First-principles data

According to r2SCAN meta-GGA, YTaN2O (space group P4mm) (at 10 GPa) has a calculated direct band gap of 1.589 eV. Experiment gives YTaN2O (alloy, Pnma) at ambient pressure a band gap of 2.1 eV (diffuse reflectance).
According to HSE06 hybrid DFT, Al1 P1 (space group P42/mnm) (+3% uniaxial strain along [001], other dimensions held) has a calculated direct band gap of 2.244 eV. In experiments on unstrained Al1 P1 (zincblende, F-43m), the smallest direct gap is 3.63 eV (4 K, optical).
According to r2SCAN meta-GGA, KTlI2 (space group R3m) has a calculated direct band gap of 3.317 eV.
According to DFT-LDA, Ca1 Li2 Sb2 Zn1 (space group P-4m2) (remark: doubtful: the result may owe much to the strain of another method's geometry) has a calculated direct band gap of 0.497 eV.
At the r2SCANh level, Hf3Zr2SSe9 (space group P3m1) shows a calculated direct band gap of 1.925 eV.
According to HSE06 hybrid DFT, Cd1 Pb2 S3 (space group Immm) (on the lattice of MgPb2S3) has a calculated direct band gap of 1.719 eV.
According to HSE06+D3(BJ), Hf3 S4 Se4 Ti1 (space group P-3m1) (+1.5% biaxial strain in the (0001) plane, other dimensions held) has a calculated direct band gap of 0.889 eV.
At the DSH level, tetragonal pentaerythritol (C5H12O4) (at 8 GPa) shows a calculated direct band gap of 9.506 eV.
At the HSE06+D3(BJ) level, C8H10ClN3O (space group P-1) shows a calculated direct band gap of 3.803 eV.
At the mBEEF level, H2 Rb2 Te1 (space group C2/c) (+0.8% biaxial strain in the (100) plane) shows a calculated direct band gap of 3.777 eV.
According to HSE06 hybrid DFT, C5 Si4 Ti1 (space group P3m1) has a calculated direct band gap of 1.949 eV.
At the HSE06+D3(BJ) level, C7H8N4S (space group P21) shows a calculated direct band gap of 3.829 eV and a direction-averaged hole mass m_h (harmonic mean) of 5.102 m₀.
According to HSEsol+SOC, Ga1 In3 Mg2 O8 (space group R-3m) (-3.6% biaxial strain in the (11-20) plane) has a calculated direct band gap of 3.680 eV.
According to r2SCAN meta-GGA, Mg2 Te5 Zn3 (space group R3m) has a calculated direct band gap of 1.922 eV.
According to HSE06 hybrid DFT, Cl8 Hg2 K2 Pd1 (space group C2/m) (+3% biaxial strain in the (100) plane) has a calculated direct band gap of 3.542 eV, a strain energy of 1.880 meV per atom and an avg. in-plane stress (+ = tension) of 0.354 GPa.
At the GW (G0W0 from LDA) level, Au1 O2 Sr1 (space group C2/m) (-0.5% uniaxial strain along [010]) shows a calculated direct band gap of 3.249 eV.
According to GW (G0W0 from r2SCAN), Al2Se3 (space group Pna21) (-0.8% uniaxial strain along [100]) has a calculated direct band gap of 2.164 eV. In experiments on unstrained Al2Se3 (defect wurtzite, P63mc), the band gap is 3.1 eV (300 K).
At the DD-r2SCANH level, Hf2Sn2PtS10 (space group P-3m1) shows a calculated direct band gap of 2.422 eV.
At the HSE06 hybrid DFT level, the (100) face of Cd2 F5 K1 (space group Immm) (8.7 Å film) shows a calculated direct band gap of 5.276 eV.
According to HSE06 hybrid DFT, Mo3 Se2 Te4 (space group P-6m2) has a calculated direct band gap of 0.642 eV.
At the HSE06 hybrid DFT level, Hg1 S4 Zn3 (space group Amm2) shows a calculated direct band gap of 2.135 eV.
According to HSE06 hybrid DFT, Ge2 N2 O1 (space group Cmc21) has a calculated direct band gap of 4.561 eV.
At the B3PW91 level, CdSiPSb (space group I212121) shows a calculated direct band gap of 1.448 eV.
At the rMS-RPBEl level, Hf1 O4 Si1 (space group Pnc2) (on the lattice of SiGeO4) shows a calculated direct band gap of 5.263 eV.
At the DD-RSH-CAM level, Al2SeS (space group R3m) (on the lattice of Ga2SeS) shows a calculated direct band gap of 3.335 eV.
At the HSE06 hybrid DFT level, Cd1 Ga1 Ge1 In1 N4 (space group I-4) (-1% uniaxial strain along [100]) shows a calculated direct band gap of 1.817 eV, a direction-averaged hole mass m_h (harmonic mean) of 0.379 m₀, a strain energy of 0.579 meV per atom and a uniaxial normal stress (compression negative) of -1.452 GPa.
According to HSE06 hybrid DFT, Cd1 I6 Sn2 (space group C2/m) (+1% uniaxial strain along [100]) has a calculated direct band gap of 2.583 eV.
At the r2SCAN+rVV10 level, AlSiTe3 (space group C2/m) (+0.5% biaxial strain in the (001) plane) shows a calculated direct band gap of 1.487 eV.
According to DD-RSH-CAM, chalcopyrite CuBS2 (+3% uniaxial strain along [001]) has a calculated direct band gap of 3.312 eV. When unstrained CuBS2 (I-42d) is measured, the band gap is 3.61 eV (powder, UV-Vis diffuse reflectance).
At the HSE06+D3(BJ) level, Br5 Cl1 Ti2 (space group Amm2) (remark: doubtful: a missing or small moment may come from starting with too little spin, or none) shows a calculated direct band gap of 1.571 eV.
At the GW (G0W0 from HSE06) level, Se2 Si1 (space group Ibam) (at 8 GPa) shows a calculated direct band gap of 2.627 eV.
At the HSE06 hybrid DFT level, the (001) face of Cr1 La2 O6 (space group C2/c) (8.0 Å film) shows a calculated direct band gap of 3.672 eV. When bulk Cr1 La2 O6 (C2/c) is measured, the band gap is 2.39 eV (powder, diffuse reflectance absorption edge).